Q: What does r2SCAN give for Al1 Ir4 Sc3 (Pmmm, no. 47)?
A: The V/N is 15.8 A^3/atom.

Q: What does vdW-DF3-opt2 give for In2Al2SbAs3 (P-4m2) (-0.75% uniaxial strain along [001])?
A: The V/N is 27.3 A^3/atom.

Task: estimate the r2SCAN+rVV10 result for ordered BaBr0.5Cl1.5 (P-4m2, no. 115).
Answer: V/N 33.6 A^3/atom

Task: estimate the r2SCAN result for Ac6 Np1 O12 (R-3, no. 148).
Answer: V/N 18.2 A^3/atom

Task: estimate the rev-vdW-DF2 result for Hf2 S1 Se5 V1 (P3m1, no. 156).
Answer: V/N 22.7 A^3/atom

In experiments on SnO2 (P42/mnm), the volume is 11.92 Å³/atom (diffraction).
Task: estimate the HSE06 result for stannic oxide (Fd-3m, no. 227).
Answer: V/N 14.8 A^3/atom

Q: What does r2SCAN give for Nb1 Tm2 Zr5 (Amm2, no. 38)?
A: The V/N is 24.0 A^3/atom.

Task: estimate the LDA result for As2 Cu2 Pb1 Sr1 (P-3m1, no. 164).
Answer: V/N 20.5 A^3/atom

Task: estimate the r2SCAN+U result for Ac1 Ca2 O6 U1 (R3, no. 146).
Answer: V/N 16.0 A^3/atom

Q: What does r2SCAN give for As4 Hf1 Ni2 Pd2 Ti1 Zr1 (Pm, no. 6)?
A: The V/N is 16.6 A^3/atom.

Task: estimate the r2SCAN+U+rVV10 result for Hg1 I6 Ti1 V1 (P312, no. 149).
Answer: V/N 39.4 A^3/atom

Task: estimate the PBEsol result for At2 Cs2 O1 Rb2 (I4/mmm, no. 139).
Answer: V/N 43.5 A^3/atom